DFT results

r2SCAN+rVV10 gives triclinic C13H10ClN3OS (P-1, No. 2) a field gradient Vzz (O) of -15.2 ×10²¹ V/m², a field gradient's asymmetry (O) of 0.08, a quadrupole coupling size (O) of 9.43 MHz, a highest NQR line (O) of 2.82 MHz, a field gradient Vzz (S) of 20.0 ×10²¹ V/m² and a field gradient's asymmetry (S) of 0.92.

r2SCAN+rVV10 predicts that CuAt (I4/m) has an electron density of states mass of 0.71 m_e, an effective density of conduction states at 300 K of 1.5e+19 per cm³, a distance to the next conduction band of 2.30 eV, a hole mass of 0.63 m_e, a hole density of states mass of 3.2 m_e and an effective density of valence states at 300 K of 1.4e+20 per cm³.

r2SCAN predicts that hexagonal U2PtAl3 (P6_3/mmc, No. 194) has a nearest neighbours (U–U) of 2.58 Å and a nearest neighbours (Pt–Al) of 2.61 Å.

r2SCAN gives orthorhombic Pd3Au2Sn8 (Cmmm, No. 65) a states at Fermi level with spin-orbit coupling of 0.45 per eV per atom.

r2SCAN predicts that tetragonal SrMgSn2 (P4/mmm, No. 123) has a quadrupole coupling size (Mg) of 0.414 MHz, a highest NQR line (Mg) of 0.124 MHz, a field gradient Vzz (Sn) of -17.8 ×10²¹ V/m² and a field gradient's asymmetry (Sn) of 0.78.

LDA predicts that MnCoFe2Al8 (P4/mmm) (2 + 2 superlattice) has a net moment of 0.09 μB/atom.

r2SCAN gives hexagonal Zr3NiPtAuZn3 (P-6, No. 174) an energy of formation of -0.64 eV/atom.

r2SCAN+rVV10 predicts that orthorhombic CBr3F (Pnma, No. 62) has a field gradient Vzz (C) of 1.27 ×10²¹ V/m², a field gradient's asymmetry (C) of 0.11, a field gradient Vzz (F) of 28.8 ×10²¹ V/m² and a field gradient's asymmetry (F) of 0.02.

r2SCAN+rVV10 predicts that FrK2At3 (P-3m1) has an electrons per atom (filled shells, K 3p) of 6.0, a band centre from the valence band top (filled shells, K 3p) of -12.64 eV, an electrons per atom (filled shells, At 6p) of 5.7 and a band centre from the valence band top (filled shells, At 6p) of -0.56 eV.

r2SCAN gives a (111)-oriented cubic BaIrP surface (P2_13, No. 198) (outermost layer half a plane of Ba, subsurface Ir and, on the other side, outermost layer half a plane of Ba, subsurface P) a mean surface energy of 1.05 J/m² and a mean tensile surface stress averaged over directions of 0.4 N/m.

r2SCAN predicts that CaCu3Rh4O12 (Im-3) has a unscreened plasma energy of free electrons of 1.25 eV, a sunlight absorbed by an opaque piece of 66 %, a daylight through a 10 nm film of 45 % and a mean interband ε2 from 800 to 2500 nm of 9.1.

As measured, YS (Fm-3m) has a volume of 20.65 Å³/atom (diffraction). HSE06 predicts that rock-salt YS (Fm-3m, No. 225) has a volume of 20.9 Å³/atom.

HSE06 predicts that Ga_Ag in delafossite AgInO2 (1 in 7) has a substitution energy of -0.36 eV.

r2SCAN predicts that a (021)-oriented orthorhombic ZrNi2Be3 surface (Cmmm, No. 65) (no spin) has a surface energy of 2.44 J/m2.

r2SCAN predicts that tetragonal Nb14MoSn (P4/mmm, No. 123) has an elastic constant (C11) of 252 GPa, an elastic constant (C12) of 137 GPa, an elastic constant (C13) of 136 GPa, an elastic constant (C33) of 255 GPa, an elastic constant (C44) of 17.7 GPa and an elastic constant (C66) of 9.2 GPa.

r2SCAN+rVV10 predicts that monoclinic SrLa5Se6 (C2/m, No. 12) has a plasma frequency of 3.96 eV, a rms Fermi velocity of 5.77 ×10⁵ m/s, a resistivity times mean free path of 19.0 ×10⁻¹⁶ Ω m², a lowest plasma frequency of 3.74 eV, a highest plasma frequency of 4.21 eV and a resistivity times mean free path along best axis of 17.1 ×10⁻¹⁶ Ω m².